Simulation summary

Compound  Symmetry  System  lab value  Functional  Remark  Result
TiGeTe<sub>6</sub>  No. 12  -  -  HSE06 + spin-orbit coupling  -  undoped Seebeck coefficient (third, 300 K) -586 μV/K; undoped Seebeck coefficient (third, 600 K) -348 μV/K; undoped Seebeck coefficient (third, 900 K) -244 μV/K
Pb2Sn2Se3Te  Pmmm  Ga substituting for Sn, 1 in 8  -  DFT-PBEsol  doubtful  substitution energy 0.4 eV
Cr<sub>4</sub>RuRh  No. 216  -  -  DFT-r2SCAN  -  shear modulus 129 GPa; Young's modulus 332 GPa; Poisson ratio 0.29; density 9.40 g/cm³; hydrostatic bulk modulus 258 GPa; universal anisotropy index 0.12
MnCoRuSb  No. 216  -  -  DFT-r2SCAN  -  formation energy -0.2 eV per atom
Li (110) (Im-3m) on top of ScPdSb (110) (F-43m)  -  -  -  r2SCAN+rVV10  this method failed a lab check: work of separation  work of separation 1.57 J/m²
AgMgCr<sub>4</sub>Se<sub>8</sub>  No. 216  -  -  DFT-r2SCAN  -  site moments (Ag) -0.08 μB; site moments (Cr) 2.93 μB
Si<sub>5</sub>O(PO<sub>4</sub>)<sub>6</sub>  No. 148  carbon substituting for oxygen, site 18f at 0.08 0.87 0.14, in the growth that favours it most  -  r2SCAN with HSE06 band edges  -  formation energy with Fermi level in mid gap 4.66 eV
Y3PtGa5  P-62m  -  -  DFT-r2SCAN  -  shear modulus 66.4 GPa; Young's modulus 162 GPa; Poisson ratio 0.22; density 7.58 g/cm³; hydrostatic bulk modulus 95.8 GPa; universal anisotropy index 0.24
AgSnSeF  No. 129  -  -  r2SCAN + spin-orbit coupling  The undoped crystal's own electrons and holes change the coefficient by 10 μV/K or more up to 10¹⁸ per cm³ at 900 K, and the second set's often at heavier doping and lower temperature too. Those values hang on the gap, and on giving electrons and holes the same relaxation time. r2SCAN usually makes a gap too narrow. HSE06 gives these bands a gap of 1.60 eV  undoped Seebeck coefficient (600 K) -60 μV/K; undoped Seebeck coefficient (900 K) -63 μV/K
La<sub>2</sub>Rh<sub>3</sub>Ge  No. 166  neutral rhodium vacancy defect, 24-atom cell  -  DFT-r2SCAN  -  mean outward shift of the defect site's first shell of neighbours -0.001 Å; largest shift of a host atom 0.248 Å
InAlSb2  P-4m2  at 3 GPa  -  DFT (LDA)  -  calculated smallest direct gap 0.607 eV
P-3m1 HfTe2(0001) on Cmc21 Cs2S3(110)  -  -  -  r2SCAN+rVV10  -  shortest distance across 3.53 Å; interface dipole 1.42 eV
shandite-type Rh<sub>3</sub>Tl<sub>2</sub>S<sub>2</sub>  -  -  -  DFT-r2SCAN  -  superconducting gap 0.45 meV; gap spread 39 %; London penetration depth 86 nm; coherence length 89 nm; Sommerfeld coefficient with phonon enhancement 17 mJ/(K² mol of formula units); states of both spins at Fermi level 0.62 per eV per atom
Mg<sub>11</sub>BeSnSi<sub>11</sub>As<sub>24</sub>  No. 1  -  -  r2SCANh  -  volume 23 Å³ per atom
PbZnTe<sub>2</sub>  No. 156  2D form, 2 layers  -  TASK  -  hole mass (harmonic mean over directions) 0.929 m_e
La5Ga4Al  P4/mmm  -  -  DFT-r2SCAN  -  colour CIELAB (L*) 83; colour CIELAB (a*) -4; colour CIELAB (b*) -1; colour CIELAB (C*) 4
CsMgAuS2  Cmme  -  -  r2SCAN+rVV10  -  bulk over shear modulus 2.13; longitudinal sound speed 2.94 km/s; transverse sound speed 1.58 km/s; mean sound speed 1.77 km/s; Debye temperature 176 K; minimum lattice thermal conductivity 0.38 W/(m K)
Pt<sub>6</sub>In<sub>2</sub>H  No. 225  -  -  DFT-r2SCAN  -  nearest neighbours (Pt–H) 2.04 Å; nearest neighbours (Pt–In) 2.86 Å
1T-SnSe<sub>2</sub>  -  -  smallest direct gap = 1.62 eV (optical measurement)  r2SCAN+rVV10  -  calculated least direct gap 1.44 eV
Sr<sub>3</sub>Au<sub>2</sub>  No. 148  (10-10) surface, Sr<sub>2</sub>Au termination above Au  -  DFT-r2SCAN  -  outer atoms move out from slab middle (Sr) -0.08 Å; outer atoms move out from slab middle (Au) -0.61 Å
NbC  No. 187  +1.6% uniaxial strain along [0001]  -  DFT-r2SCAN  -  mean transverse strain -0.339 %
Ca<sub>2</sub>CeWO<sub>6</sub>  No. 148  -  -  r2SCAN+U  One compound that might be among its lowest competing phases, Ce16O27 (from the Materials Project, space group P1, with 86 atoms in its primitive cell), went uncalculated, so the energy above the hull may be too low  energy above hull 124 meV/atom
AlTa<sub>4</sub>S<sub>8</sub>  No. 216  -  -  DFT-r2SCAN  -  formation energy -1.2 eV per atom
BaFe<sub>2</sub>(SeO<sub>3</sub>)<sub>4</sub>  No. 13  at 600 K  -  r2SCAN+U  -  cubic forces at classical thermal displacements percent of harmonic 23; four phonon percent of heat carrying phonons scattering 36; tunnelling percent of conductivity 58
ordered Cd<sub>0.5</sub>Zn<sub>0.5</sub>Te  No. 8  dysprosium substituting for cadmium, site 2a at 0 0 0, in the growth that favours it most  -  r2SCAN+rVV10 with HSE06 band edges  further charges may be stable  formation energy with Fermi level in mid gap 1.13 eV
AuSn<sub>2</sub>Bi  No. 12  -  -  DFT-HSE06  -  volume 27 Å³ per atom
YRu<sub>2</sub>GaC  No. 63  -  -  GAM  doubtful: it includes the strain energy of another functional's geometry  formation energy -0.1 eV per atom
Cs3Ce2ScS6  C2/m  -  -  r2SCAN+rVV10  -  magnetic moment 0.2 μB per atom
MgAl<sub>2</sub>Se<sub>4</sub>  No. 111  -  -  HSE06+D3(BJ)  -  calculated band gap 3.2 eV
Nb<sub>2</sub>SiTe<sub>4</sub>  No. 10  -  -  r2SCAN+rVV10  -  elastic constant (C46) 3.2 GPa
rhombohedral LaGaO<sub>3</sub>  -  silicon substituting for gallium, in the growth that favours it most  -  r2SCAN with HSE06 band edges  further charges may be stable  formation energy with Fermi level in mid gap 0.43 eV
La5In2Ge2  Cmce  -  -  DFT-r2SCAN  -  mean Bader charge (La) 1.24 e; mean Bader charge (In) -1.44 e; mean Bader charge (Ge) -1.66 e